First-principles data

crystal  symmetry  case  theory  remark  result  measured
YNi4GaAl2  R-3m  (11-20) surface, 10.0 Å film  SevenNet-l3i5 (machine-learned potential)  -  surface energy σ 1.31 J/m²  -
IrTe2/6H-SiC(000-1) contact  -  -  DFT-r2SCAN  -  interface energy per unit area 1.09 J/m²  -
barium zirconium tin oxide (Ba2ZrSnO6)  Fm-3m  holes  r²SCAN+SOC  -  300 K Seebeck coefficient when doped to 1e+18 carriers per cubic centimeter 741 uV/K; 300 K Seebeck coefficient when doped to 1e+19 carriers per cubic centimeter 542 uV/K; 300 K Seebeck coefficient when doped to 1e+20 carriers per cubic centimeter 346 uV/K; 300 K Seebeck coefficient when doped to 1e+21 carriers per cubic centimeter 160 uV/K  -
calcium actinium protactinium antimonide (Ca2AcPaSb4)  P2/m  -  r²SCAN shifted to the HSE06 gap+SOC  -  refractive index (589 nm, 40° from c) 2.95; refractive index along the b axis at 589 nm 3.30; index of refraction at 20° to the a-axis for a wavelength of 589 nm 3.31  -
strontium tantalum nitride (Sr2TaN3)  C2/c  nitrogen self-interstitial, at the allowed chemical potentials that minimize its formation energy  r²SCAN with HSE06 band edges  further charges may be stable  charge-state +1 formation energy (E_F at the VB maximum) 0.92 eV; charge-state 0 formation energy (E_F at the VB maximum) 1.93 eV; charge-state -1 formation energy (E_F at the VB maximum) 4.13 eV; charge-state -2 formation energy (E_F at the VB maximum) 7.66 eV  -
Tl2HgGeTe4  I-42m  -  r²SCAN+SOC  The undoped crystal's own electrons and holes change the coefficient by 10 μV/K or more up to 10¹⁹ per cm³ at 300 K, up to 10²⁰ at 600 K and up to 10²⁰ at 900 K, and the second set's often at heavier doping and lower temperature too. Those values, of which some even have their sign reversed, hang on the gap, and on giving electrons and holes the same relaxation time. r2SCAN usually makes a gap too narrow. HSE06 gives these bands a gap of 0.32 eV  undoped Seebeck coefficient at room temperature -166 uV/K; undoped Seebeck coefficient at 600 K -136 uV/K; undoped Seebeck coefficient at 900 K -130 uV/K  -
KFeO2  Pna21  -  r²SCAN+U  -  G-modulus 22 GPa; E 58 GPa  -
rubidium tin antimonide (RbSnSb)  R3m  -  r²SCAN+rVV10  -  E_hull 0.0 meV per atom; cohesive energy 2.79 eV per atom; density 4.70 g/cm^3; spin-orbit-corrected formation energy per atom -0.426 eV per atom  -
intermetallic HfTiMn2  P4/mmm  -  DFT-r2SCAN  -  mean atomic spin moment of manganese including its induced spin density 1.79 μB  -
RbFeSeS  C2/m  -  r²SCAN+rVV10  -  V_zz at the Rb nucleus 2.93 ×10²¹ V/m²; asymmetry parameter of the electric field gradient at Rb 0.18; size of the Rb NMR quadrupolar coupling C_Q 9.45 MHz; max. NQR freq. (Rb) 4.75 MHz; V_zz at the Fe nucleus -2.27 ×10²¹ V/m²; asymmetry parameter of the electric field gradient at Fe 0.76  -
gamma-molybdenum monocarbide  -  -  DFT-r2SCAN  -  thermal pressure slope ∂P_th/∂T along a at room temperature 4.1 MPa/K; thermal pressure coefficient along the b axis at room temperature 4.1 MPa/K; thermal pressure slope ∂P_th/∂T along c at room temperature 4.6 MPa/K  -
W4GeSi7  P4mm  -  DFT-r2SCAN  -  √⟨v_F²⟩ 7.64 10⁵ m/s; plasma frequency ω_p along a 2.60 eV; plasma frequency for light polarized along b 2.60 eV; ω_p,c 2.85 eV  -
ZrGeO4 (zirconium germanate)  I41/amd  evaluated at temperature T = 300 K  DFT-r2SCAN  -  phonon frequency below which 50% of the heat is carried 96 cm^-1; phonon frequency below which 90% of the heat is carried 235 cm^-1  -
intermetallic FePt2Au  R-3m  -  DFT-r2SCAN  -  K_0 198 GPa  -
potassium europium magnesium antimonide (K2EuMgSb2)  Pmc21  -  r²SCAN+rVV10  -  conduction-band effective mass 0.52 m_0  -
lanthanum scandium copper silicide (LaScCu2Si2)  P-3m1  (10-13)-oriented surface  DFT-r2SCAN  -  surface energy σ 1.38 J/m²  -
Ag2HgSnTe2S2  Fmm2  (111) surface, ending in half a plane of Te over Ag  r²SCAN+rVV10  -  work function Φ 5.49 eV  -
MgTa5N6  P63/mmc  (10-10) surface, slab: large  learned potential, on a structure that it relaxed and DFT didn't  -  H adsorption energy from a machine-learned potential (geometry optimized with that potential, not DFT) -1.21 eV; S adsorption energy from a machine-learned potential (geometry optimized with that potential, not DFT) -4.13 eV; adsorption energy of H relative to that of S from a machine-learned potential, on a structure relaxed with that potential rather than DFT 2.92 eV  -
amorphous SiN:H (42.1 at.% Si, 50.2 at.% N and 7.7 at.% H, mass density 2.9 g cm⁻³)  -  -  r²SCAN+rVV10  a learned potential made the glass  pressure -2.4 GPa  -
Ge(100)/SrTiO3(100) interface  -  -  r²SCAN+rVV10 with HSE06 band edges  -  hole barrier from Ge into SrTiO3 3.39 eV; electron barrier from SrTiO3 into Ge 0.72 eV  -
sodium uranium molybdenum oxide (Na4UMo4O16)  I41/a  -  r²SCAN+U  -  phonon cutoff frequency 959 cm^-1; frequency of the uppermost LO branch as q → 0 954 cm^-1; arithmetic mean of the phonon frequencies 354 cm^-1; equivalent Debye temperature for the first phonon frequency moment 679 K; largest frequency gap in the phonon band structure 257 cm^-1; zero-point vibrational energy (ZPVE) 65.8 meV per atom  -
intermetallic Pd7In  I4/mmm  +3% uniaxial strain parallel to [100]  DFT-PBEsol  -  min. optical phonon freq. at Γ (imag. as negative) 93.47 cm^-1  -
sodium plutonium chloride (Na2PuCl5)  Cmcm  -  r²SCAN+rVV10  -  size of the spin moment per plutonium atom with spin-orbit interaction included 4.51 μB; spin contribution to the total magnetic moment with SOC 4.86 μB per formula unit  -
Sc2IrPtAl4  Amm2  -  DFT-r2SCAN  -  elastic constant C44 47.6 GPa; elastic constant C55 66.7 GPa; elastic constant C66 96.8 GPa  -
indium gallium fluoride (InGaF4)  C2/c  -  DFT-r2SCAN  -  G-modulus 22.2 GPa; E 56.3 GPa; Poisson's ratio 0.27; density 5.07 g/cm^3; B 40.3 GPa; universal elastic anisotropy (A_U) 3.1  -
Sr3Ge2B6O16  P-1  germanium-on-boron antisite, Wyckoff position 2i (0.27, 0.74, 0.3)  DFT-HSE06  -  (+/-) defect level above the top of the valence band 4.10 eV; (+/-) defect level below the bottom of the conduction band 2.50 eV  -
SiSn  P63mc  -  DFT-HSE06  -  density 4.498 g/cm^3; mean nearest-neighbor separation 2.600 Å; a 4.244 Å; c-axis length 20.85 Å; avg. NN distance at the Sn site (4 neighbors) 2.601 Å  -
strontium selenide (SrSe2)  I4/mcm  -  r²SCAN+rVV10  -  G-modulus 28.4 GPa; E 71.0 GPa; Poisson's ratio 0.25; density 4.97 g/cm^3; B 47.0 GPa; universal elastic anisotropy (A_U) 0.96  -
amorphous SrTiO3  -  chlorine at the oxygen position, arithmetic mean over sites  DFT-HSE06  this method missed its lab check; a learned potential made the glass  unrelaxed charge transition level from E_VBM, 0 → +1 in the 0 geometry 2.65 eV; vertical transition level (0 → +1), depth below the conduction band minimum 2.16 eV  -
KBaAmWO6  F-43m  -  r²SCAN shifted to the HSE06 gap  -  direct absorption coefficient at 589 nm 0.00 per μm; theoretical maximum power conversion efficiency of a 0.5 μm thick solar cell from direct absorption 17.3 %  -
cubic Pb2ScNbO6  Fm-3m  -  HISS  -  calculated E_g^dir 4.215 eV  Pb2ScNbO6 (alloy, Pm-3m): band gap 3.2 eV (optical absorption edge)
SrNb(BO3)2  P-1  -  DFT-r2SCAN  -  local magnetic moment on Nb 0.48 μB  -